Calculated properties

PtS2 [P-3m1], sheet, 2 layers; GGA-PBEsol (remark: doubtful: it includes the strain energy of another functional's geometry); cleavage energy E_cl 0.10 J/m²
AlB2-type ScB2 [P6/mmm, hexagonal]; GGA-PBEsol; frequency of the lowest Γ-point optical mode (negative values denote imaginary frequencies) 427.6 cm-1; 300 K lattice-scattering resistivity in the basal plane 7.455 μΩ·cm; phonon resistivity ρ_ph parallel to c at room temperature 8.711 μΩ·cm; electron-phonon interaction constant lambda 0.303; electronic MFP λ_e (T = 300 K) 13.82 nm; vs experiment: resistivity = 15 μΩ cm (295 K)
2H-AlN, at 10 GPa; PET-OMAD-S (machine-learned potential); C44 106.1 GPa; Poisson's ratio (Hill) 0.287; longitudinal wave speed c_L in a polycrystal 10.81 km s⁻¹; shear sound speed (polycrystalline) 5.914 km s⁻¹; elastic-constant Debye temperature T_D 911.6 K; vs experiment: AlN (P63mc) at ambient pressure: Poisson's ratio = 0.25 (ceramic, 298 K); AlN (hexagonal, P63mc) at ambient pressure: C44 = 123 GPa (single crystal, extracted by fitting measured SAW data, surface acoustic wave velocities); AlN (wurtzite, P63mc) at ambient pressure: longitudinal speed of sound = 10127 m/s, transverse speed of sound = 6333 m/s, Debye temperature = 950 K (0 K, calorimetric)
triclinic Y2Th5O13 [P1, triclinic]; r²SCAN; cell volume per atom 15.0 Å^3/atom